Computed values

LaLuV2O8 (lanthanum lutetium vanadium oxide) (I-4m2, tetragonal) / PET-OMAD-S (machine-learned potential) / average volume per atom: 14.2 Å3/atom
TlCu2Se2 (I4/mmm) / anisotropic Eliashberg theory in r²SCAN / anisotropic Eliashberg Tc (r2SCAN): 0.0 K
SrHgCl (strontium mercury chloride) (P4/nmm, tetragonal) / r²SCAN+rVV10 / optical transmission window width above the lowest-energy plasmon: 0.00 eV / energy width of the hyperbolic regime: 0.72 eV / C*: 8 / color coordinate L*: 75 / a* (+ red, − green): -7 / b* (yellowness/blueness): 3
HfSiC2 (R3m, rhombohedral), keeping the TiSiC2 lattice / r2SCAN / hole effective mass (harmonic mean over directions): 1.063 m_0
Ba-Sn compound BaSn5 (P6/mmm, hexagonal) / PBEsol / calculated VBM–CBM gap: 0.00 eV; vs experiment: band gap = 0 eV (a metal, no gap)
ThCoAl2P (thorium cobalt aluminum phosphide) (I4mm, tetragonal) / r2SCAN / theoretical density: 7.19 g/cc / E_coh per atom: 5.05 eV/atom / DOS(EF): 0.35 per eV per atom
Ru(0001)-supported Pd3Zn with an applied strain of −2% at 285 °C / PBE / minimum energy change for swapping with a second-layer atom: 1.49 eV / E_ads(CO): -1.45 eV / metal–CO stretching frequency for on-top CO: 426 cm^-1 / C–O stretch frequency of on-top CO: 2056 cm^-1
YMgPd2As2 (yttrium magnesium palladium arsenide) (P6_3/mmc, hexagonal) / r2SCAN / E_f: -0.94 eV/atom